First-principles data

Bi2Sr3Se6 (R-3m) | rev-vdW-DF2 | volume 30.4 Å3/atom
CaMgCl4 (P2/m) | r2SCAN+rVV10 | volume 24.8 Å3/atom
ordered CaZr0.5Ti0.5N2 (P2/m), 4 GPa | r²SCAN | volume 12.2 Å3/atom
paraelectric barium aluminate, under uniaxial strain of +3% in the [0001] direction | r²SCAN | volume 15.1 Å3/atom [experimental value: unstrained BaAl2O4 (P6322): volume 14.82 Å³/atom (diffraction)]
Sr3O2 (P4/mmm) | r²SCAN | volume 25.7 Å3/atom
IrPTe (P213) | GGA-PBEsol | volume 18.2 Å3/atom
Sc2O2Te (P-3m1) | SevenNet-0 (machine-learned potential) | volume 16.4 Å3/atom
SnCaFr2Cl6 (Fm-3m) | r2SCAN+rVV10 | volume 32.9 Å3/atom
Y3Ru2Ga4 (C2/m) | r²SCAN | volume 20.0 Å3/atom
In3Ca (Pm-3m), spin-restricted | r²SCAN | volume 25.6 Å3/atom
GaGeTe3 (R3m) | r2SCAN+D4 | volume 30.1 Å3/atom
BiNiO5As (P-1) | r2SCAN+U | volume 13.1 Å3/atom [experimental value: volume 12.98 Å³/atom (diffraction)]